MoHg₂O₄ (space group C2/c) was studied in r²SCAN, where its D_calc equals 6.65 g/cm^3, its energy above the lowest-energy combination of other phases equals 21 meV per atom and its cohesive energy (E_coh) equals 3.92 eV per atom.

Experiment gives ZnCu2GeTe4 (I-42m) a density of 6.067 g/cm³ (stannite, 300 K, X-ray) and a = 5.99 Å (powder). stannite-type ZnCu₂GeTe₄ was studied in GGA-PBEsol, where its D_calc equals 6.042 g/cm^3, its ⟨dNN⟩ equals 2.558 Å, its length of lattice vector a equals 5.994 Å, its cell parameter along the c axis equals 11.86 Å and its mean Te-site bond distance (CN = 4) equals 2.588 Å.

AuPd₂BiO₆ (space group Cmmm) was studied in r2SCAN+rVV10, where its D_calc equals 9.32 g/cm^3, its cohesive energy (E_coh) equals 3.89 eV per atom and its total density of states (TDOS) at EF equals 0.216 per eV per atom.

LiVO₅P (space group Cmme) was studied in r²SCAN, where its D_calc equals 3.21 g/cm^3 and its cohesive energy (E_coh) equals 5.53 eV per atom.

Nb₂PdS₅ (space group C2/m) was studied in GGA-PBE, where its D_calc equals 4.82 g/cm^3, its energy above the lowest-energy combination of other phases equals 5 meV per atom, its cohesive energy (E_coh) equals 5.03 eV per atom and its total density of states (TDOS) at EF equals 0.30 per eV per atom.

Measurements on ZnLiAs (zincblende, F-43m) find a density of 4.58 g/cm³. Within r2SCAN+rVV10, ZnLiAs (space group P4/nmm) is found to have a D_calc of 4.75 g/cm^3 and a cohesive energy (E_coh) of 2.66 eV per atom.

NiRuOF6 (space group Cm) was studied in r2SCAN+U, where its D_calc equals 3.84 g/cm^3 and its energy above the lowest-energy combination of other phases equals 55 meV per atom.

Within r2SCAN+U+rVV10, MnTb₂SbO₇ (space group Imma) is found to have a D_calc of 7.53 g/cm^3 and an energy above the lowest-energy combination of other phases of 7 meV per atom.

SrYAsS (space group R3m) was studied in r²SCAN, where its D_calc equals 4.47 g/cm^3, its energy above the lowest-energy combination of other phases equals 95 meV per atom and its cohesive energy (E_coh) equals 4.98 eV per atom.

VK₂F₇ (space group Cmme) was studied in r2SCAN+rVV10, where its D_calc equals 2.86 g/cm^3, its energy above the lowest-energy combination of other phases equals 30 meV per atom and its cohesive energy (E_coh) equals 4.36 eV per atom.

Within GGA-PBE, ZrBaF₆ (space group Cmcm) is found to have a D_calc of 2.53 g/cm^3, an energy above the lowest-energy combination of other phases of 31 meV per atom and a cohesive energy (E_coh) of 5.70 eV per atom.

EuPF₇ (space group Cm) was studied in r2SCAN+rVV10, where its D_calc equals 4.47 g/cm^3, its energy above the lowest-energy combination of other phases equals 98 meV per atom and its cohesive energy (E_coh) equals 4.60 eV per atom.